Simulation summary

When orthorhombic BaLa<sub>2</sub>NiO<sub>5</sub> (space group Immm) is calculated with r²SCAN+U (remark: has imaginary modes; without LO-TO splitting), the highest zone-center phonon is 647 cm-1.

When monoclinic La<sub>2</sub>RhCuAu (space group P2<sub>1</sub>/m) is calculated with r2SCAN meta-GGA, the electrons per atom (filled shells, Cu 3d) is 9.7, the band centre from the Fermi level (filled shells, Cu 3d) is -2.68 eV, the electrons per atom (filled shells, Au 5d) is 9.6 and the band centre from the Fermi level (filled shells, Au 5d) is -4.99 eV.

When GaAs0.4375Sb0.5625/In0.625Ga0.375As on InP(110) is calculated with HSE06 + SOC, the electron barrier from the first layer into the second is -0.542 eV, the hole barrier from the first layer into the second is 0.400 eV, the computed first layer's gap is 0.695 eV and the computed second layer's gap is 0.553 eV.

We ran r²SCAN+U on CuNiO2 (space group P63/mmc) and found that its computed band gap is 0.00 eV. In experiments on CuNiO2 (phase not stated), the band gap is 2.4 eV (sol-gel film, grain size 115 nm).

We ran r²SCAN+rVV10 shifted to the HSE06 gap on triclinic GaPSe<sub>3</sub>S (space group P1) and found that its computed onset above band gap is 0.76 eV, its onset of direct absorption at 10 per μm is 3.54 eV, its direct absorption at 589 nm is 0.00 per μm and its efficiency of an ideal solar cell 0.5 μm thick by direct absorption is 2.7 %.

We ran PBEsol+DMFT on Na substituting for Si in MnFe2Si (space group Fm-3m) (1 in 8) and found that its largest lasting moment of a d shell in the paramagnet is 2.654 μB and its largest instantaneous moment of a d shell is 3.008 μB.

We ran r²SCAN+rVV10 and r²SCAN on monoclinic TlNbOBr<sub>4</sub> (space group C2) and found that its elastic constant (C44) is 16.8 GPa, its elastic constant (C55) is 11.4 GPa, its elastic constant (C66) is 12.0 GPa, its elastic constant (C15) is -3.0 GPa, its elastic constant (C25) is -1.6 GPa and its elastic constant (C35) is -2.8 GPa.

When rhombohedral ordered Ga<sub>0.25</sub>Al<sub>0.75</sub>N (space group R-3m) (under biaxial strain of -1% in the (0001) plane) is calculated with HSE06 hybrid DFT, the computed smallest direct gap is 5.505 eV. As measured, Ga0.25Al0.75N (alloy, wurtzite, P63mc) has a band gap of 5.25 eV (film, 300 K, deep-UV photoluminescence).